Computed values

DFT (r2SCAN) predicts that orthorhombic CrN3Sr2 (Cmcm) has a principal component of the electric field gradient at the strontium site of 5.25 ×10²¹ V/m², an EFG asymmetry parameter η at the Sr site of 0.55, a magnitude of CQ(Sr) of 38.7 MHz and a highest-frequency Sr NQR line of 6.29 MHz.
DFT (r2SCAN) predicts that orthorhombic BaCd4Sr2 (Immm) has an energy width ΔE of the hyperbolic window of 0.00 eV and an average interband ε₂ between 800 and 2500 nm of 35.
DFT (r2SCAN) predicts that Ta3Nb2Fe2 (I4/mmm) has an optical reflectivity R at 450 nm of 56 %, an optical reflectivity R at 550 nm of 63 %, an optical reflectivity R at 633 nm of 62 % and an optical reflectivity R at 650 nm of 63 %.
r2SCAN+U gives rhombohedral BaO8S2V (R-3) a r.m.s. amplitude of thermal vibration of Ba along the c-axis at T = 298 K of 0.106 Å, a r.m.s. amplitude of thermal vibration of Ba transverse to the c-axis at T = 298 K of 0.089 Å, a r.m.s. amplitude of thermal vibration of V along the c-axis at T = 298 K of 0.081 Å, a r.m.s. amplitude of thermal vibration of V transverse to the c-axis at T = 298 K of 0.075 Å, a r.m.s. amplitude of thermal vibration of S along the c-axis at T = 298 K of 0.084 Å and a r.m.s. amplitude of thermal vibration of S transverse to the c-axis at T = 298 K of 0.074 Å.
DFT (r2SCAN) predicts that SrHf4(PO4)6 (R-3) (at 300 K) has a phonon frequency at which cumulative κ_lat reaches 50% of the total of 51 cm^-1.
r2SCAN+U+rVV10 predicts that rhombohedral caesium manganese chloride (R-3m) (temperature: 300 K) has a κL of 0.79 W/mK, a lattice thermal conductivity κ_pure of isotopically pure material of 0.80 W/mK, a phonon thermal conductivity for a grain size of 100 nm of 0.71 W/mK, a lattice contribution to the thermal diffusivity of 0.55 mm²/s, a ρc_v of 1.45 MJ/(m³ K) and an anharmonic phonon line width in % of frequency (heat-capacity-weighted average) of 6.2.
Measurements on MgO (Fm-3m) find a longitudinal speed of sound of 9.696 km/s (rock salt, 293 K, Hill average of single-crystal constants, resonance), a transverse speed of sound of 5.963 km/s (polycrystal, 308 K, ultrasonic interferometry) and a Debye temperature of 946 K (limit as T approaches 0 K). SevenNet-l3i5 (machine-learned potential) predicts that MgO (Fm-3m) has a polycrystalline longitudinal sound velocity of 8.766 km s⁻¹, a transverse elastic wave velocity in the polycrystal of 5.350 km s⁻¹ and a Debye characteristic temperature from elastic data of 826.8 K.
r2SCAN+rVV10 with HSE06 band edges predicts that KF(100) with a Ca2Si(001) overlayer has a valence band offset (film relative to the substrate) of 7.64 eV and a conduction band offset (film relative to the substrate) of -0.0791 eV.